With DFT-r2SCAN, we obtain for TiPt8 on ZnO(0001) an interfacial energy per unit area (γ_int) of 0.95 J m-2.
With HSE06+BSE, we obtain for Sr2CaAsPO8 (R3m, no. 160) a lowest direct exciton binding energy of 1.236 eV, a spectral reflectance at 589 nm of 8.080 % and a real refractive index (589 nm) of 1.794.
With DFT-r2SCAN, we obtain for Ca5AuGa2 (I4/mcm) a Ga–Ga nearest-neighbor distance of 2.50 Å, a NN Ca–Ga separation of 3.14 Å and a NN Ca–Au separation of 3.29 Å.
Calculations on pyrargyrite silver orthothioantimonite with r²SCAN+rVV10 yield a formation enthalpy of -0.20 eV atom⁻¹. When it is measured, the formation enthalpy is -141 kJ/mol (at 298 K, by electromotive force measurements).
With r²SCAN+rVV10, we obtain for LiPH2O2 (2L) (remark: this method failed a lab check: normal stiffness) a normal stiffness Kn of 30.5 GPa/nm.
With r²SCAN+rVV10, we obtain for FeSnAs (P-3m1, no. 164) a formation enthalpy of -0.05 eV atom⁻¹.
Calculations on the junction between InP and In0.875Al0.125As0.6875P0.3125, coherently strained to (110)-oriented InP with HSE06 + spin-orbit coupling yield a conduction-band edge of In0.875Al0.125As0.6875P0.3125 above that of InP of -0.110 eV, a valence-band edge of InP above that of In0.875Al0.125As0.6875P0.3125 of -0.362 eV, a theoretical bandgap of InP of 1.384 eV and a theoretical bandgap of In0.875Al0.125As0.6875P0.3125 of 0.912 eV.
Calculations on C on the O site in Na2HgO2 (I4/mmm, no. 139) with DFT-HSE06 yield a trap level Et − Ev (+2/+1) of 0.34 eV, a trap depth Ec − Et (+2/+1) of 2.62 eV, a trap level Et − Ev (+1/0) of 1.32 eV and a trap depth Ec − Et (+1/0) of 1.64 eV.
With DFT-r2SCAN, we obtain for CoNi (P-6m2, no. 187) an ε′(633 nm) of -7.3 and an imaginary relative permittivity (2nk) at 633 nm of 35.
With DFT-HSE06, we obtain for an O vacancy in a-ZrO2 (site-averaged) (remark: this method missed its lab check; a learned potential made the glass; only 3 of 12 sites gave a value) an unrelaxed charge transition level from E_VBM, +2 → +1 in the +2 geometry of 5.07 eV and an E_CBM − ε_vert(+2→+1) of 0.19 eV.
With r²SCAN+rVV10, we obtain for OsBr2Cl2 (Cmmm, no. 65) an electron DOS effective mass of 2.8 m_e, a conduction-band effective DOS at 300 K of 1.2e+20 cm⁻³, a separation between the lowest conduction band and the next one of the same spin of 0.09 eV, a hole effective mass mp* of 1.4 m_e, a density-of-states mass md* for holes of 4.0 m_e and a VB effective density of states at 300 K of 2e+20 cm⁻³.
Calculations on p-type transport in Y4C7 (P2_1/c, no. 14) with HSE06 + spin-orbit coupling yield a thermopower at 300 K for a doping level of 1e+18 cm⁻³ of 424 μV K⁻¹, a thermopower at 300 K for a doping level of 1e+19 cm⁻³ of 232 μV K⁻¹, a thermopower at 300 K for a doping level of 1e+20 cm⁻³ of 78 μV K⁻¹ and a thermopower at 300 K for a doping level of 1e+21 cm⁻³ of 32 μV K⁻¹.